First-principles data

r²SCAN run on 1T-TiSe2 finished: isotropic modulus of rigidity = 19.1 GPa, isotropic Young's modulus = 46.3 GPa, isotropic Poisson's ratio = 0.214, elastic stiffness coefficient c11 = 112 GPa, elastic stiffness coefficient c12 = 24.6 GPa, elastic stiffness coefficient c13 = 6.4 GPa; vs experiment: C11 = 120 GPa (trigonal, single crystal, inelastic neutron scattering), C12 = 42 GPa
LDA run on PbBi2S4 (Pnma) finished: isotropic modulus of rigidity = 29.6 GPa, isotropic Young's modulus = 76.4 GPa, isotropic Poisson's ratio = 0.290, elastic stiffness coefficient c11 = 92.5 GPa, elastic stiffness coefficient c12 = 41.0 GPa, elastic stiffness coefficient c13 = 36.8 GPa
revTPSS run on MnB4 (P21/c) finished: isotropic modulus of rigidity = 252 GPa, isotropic Young's modulus = 586 GPa, isotropic Poisson's ratio = 0.165, elastic stiffness coefficient c11 = 552 GPa, elastic stiffness coefficient c12 = 93.2 GPa, elastic stiffness coefficient c13 = 117 GPa
revTPSS run on alunite (KAl3(SO4)2(OH)6) finished: isotropic modulus of rigidity = 45.9 GPa, isotropic Young's modulus = 107 GPa, isotropic Poisson's ratio = 0.166, elastic stiffness coefficient c11 = 172 GPa, elastic stiffness coefficient c12 = 41.5 GPa, elastic stiffness coefficient c13 = 17.5 GPa
vdW-DF3-opt2 run on cubic RbCaF3 finished: isotropic modulus of rigidity = 29.3 GPa, isotropic Young's modulus = 74.5 GPa, isotropic Poisson's ratio = 0.269, elastic stiffness coefficient c11 = 118 GPa, elastic stiffness coefficient c12 = 21.6 GPa, elastic stiffness coefficient c13 = 21.6 GPa; vs experiment: shear modulus = 27.28 GPa (cubic perovskite, 298 K, Hill average of measured single-crystal elastic constants, ultrasonic pulse), Poisson's ratio = 0.27 (perovskite, 298 K, Hill average of measured single-crystal constants, ultrasonic pulse)
LAK run on Bi2MnTe4 (R-3m) finished: isotropic modulus of rigidity = 11.6 GPa, isotropic Young's modulus = 30.2 GPa, isotropic Poisson's ratio = 0.302, elastic stiffness coefficient c11 = 53.6 GPa, elastic stiffness coefficient c12 = 25.7 GPa, elastic stiffness coefficient c13 = 14.2 GPa
revTPSS run on tetragonal TlInSe2 (I4/mcm) finished: isotropic modulus of rigidity = 16.1 GPa, isotropic Young's modulus = 40.5 GPa, isotropic Poisson's ratio = 0.258, elastic stiffness coefficient c11 = 44.9 GPa, elastic stiffness coefficient c12 = 14.8 GPa, elastic stiffness coefficient c13 = 15.3 GPa; vs experiment: C11 = 42.11 GPa (single crystal, ultrasonic pulse-echo overlap), C12 = 12.59 GPa (single crystal, ultrasonic pulse-echo overlap), C13 = 8.93 GPa (single crystal, ultrasonic pulse-echo overlap)
RPBE run on Ca4GdO(BO3)3 (Cm) finished: isotropic modulus of rigidity = 40.1 GPa, isotropic Young's modulus = 104 GPa, isotropic Poisson's ratio = 0.299, elastic stiffness coefficient c11 = 146 GPa, elastic stiffness coefficient c12 = 53.4 GPa, elastic stiffness coefficient c13 = 61.7 GPa
HSE06+D3 run on CaGeO3 perovskite (Pnma) finished: isotropic modulus of rigidity = 123 GPa, isotropic Young's modulus = 310 GPa, isotropic Poisson's ratio = 0.257, elastic stiffness coefficient c11 = 364 GPa, elastic stiffness coefficient c12 = 136 GPa, elastic stiffness coefficient c13 = 123 GPa; vs experiment: shear modulus = 109.5 GPa (ultrasonic interferometry with synchrotron X-rays)
LDA run on CdSb (Pbca) finished: isotropic modulus of rigidity = 21.6 GPa, isotropic Young's modulus = 57.1 GPa, isotropic Poisson's ratio = 0.321, elastic stiffness coefficient c11 = 79.1 GPa, elastic stiffness coefficient c12 = 40.2 GPa, elastic stiffness coefficient c13 = 34.7 GPa
r²SCAN run on orthorhombic CsPbBr3 finished: isotropic modulus of rigidity = 7.09 GPa, isotropic Young's modulus = 18.9 GPa, isotropic Poisson's ratio = 0.334, elastic stiffness coefficient c11 = 29.5 GPa, elastic stiffness coefficient c12 = 11.9 GPa, elastic stiffness coefficient c13 = 18.0 GPa; vs experiment: Young's modulus = 15.8 GPa
vdW-DF2 run on grossular (Ca3Al2Si3O12) finished: isotropic modulus of rigidity = 96.7 GPa, isotropic Young's modulus = 239 GPa, isotropic Poisson's ratio = 0.234, elastic stiffness coefficient c11 = 284 GPa, elastic stiffness coefficient c12 = 82.4 GPa, elastic stiffness coefficient c13 = 82.4 GPa; vs experiment: shear modulus = 106.9 GPa (grossular garnet, 300 K), Poisson's ratio = 0.24 (grossular, isotropic mean value for mineral), C11 = 318.9 GPa (grossular garnet, single crystal, 300 K), C12 = 92.2 GPa (grossular garnet, single crystal, 300 K)